DFT results

Within r²SCAN, Si2C5 (Pna21) is found to have a mean atomic volume of 12.3 A^3/atom.
Fe4Pt2Au3 (Imm2) was studied in r²SCAN, where its mean atomic volume equals 14.9 A^3/atom.
orthorhombic Ti$_3$NbIr$_2$ (Cmmm, orthorhombic) was studied in r²SCAN, where its mean atomic volume equals 15.4 A^3/atom.
Within r²SCAN, tetragonal ZrTi$_2$Fe$_3$ (P4/mmm, tetragonal) is found to have a mean atomic volume of 14.6 A^3/atom.
orthorhombic NbZr$_3$ (Pmm2, orthorhombic) was studied in GGA-PBEsol, where its mean atomic volume equals 20.9 A^3/atom.
Within DFT-LDA, tetragonal lead diselenide (I4/mcm, tetragonal) (+1.5% uniaxial strain along [100]) is found to have a mean atomic volume of 25.6 A^3/atom.
Within vdW-DF-cx, tetragonal Ti$_2$ZrNi (P4/mmm, tetragonal) is found to have a mean atomic volume of 16.1 A^3/atom.
tetragonal SrRu$_2$Ge$_2$ (I4/mmm, tetragonal) was studied in AM05, where its mean atomic volume equals 18.8 A^3/atom.
orthorhombic Li$_2$SrSnTe$_2$Se$_2$ (Fmm2, orthorhombic) was studied in r²SCAN, where its mean atomic volume equals 28.8 A^3/atom.
Within r²SCAN+SOC, orthorhombic Cd$_3$SnS$_2$Se$_2$ (Cmmm, orthorhombic) is found to have a mean atomic volume of 22.6 A^3/atom.
Within r²SCAN+SOC, monoclinic PtAu$_2$ (C2/m, monoclinic) (+2.4% uniaxial strain along [100]) is found to have a mean atomic volume of 16.6 A^3/atom.
AuMo₃N (Pm3̄m, no. 221) was studied in r²SCAN, where its mean atomic volume equals 13.9 A^3/atom.
Within r²SCAN, orthorhombic Ba$_2$AuIn$_5$ (Amm2, orthorhombic) is found to have a mean atomic volume of 30.1 A^3/atom.
Within r²SCAN, perovskite HgMnO$_3$ is found to have a mean atomic volume of 10.6 A^3/atom.
orthorhombic CsKS (Pnma, orthorhombic) was studied in r²SCAN, where its mean atomic volume equals 35.1 A^3/atom.
hexagonal barium digermanide (P6/mmm, hexagonal) was studied in SOGGA11, where its mean atomic volume equals 29.4 A^3/atom. In experiments on BaGe2 (I41/amd), the volume is 27.93 Å³/atom (diffraction).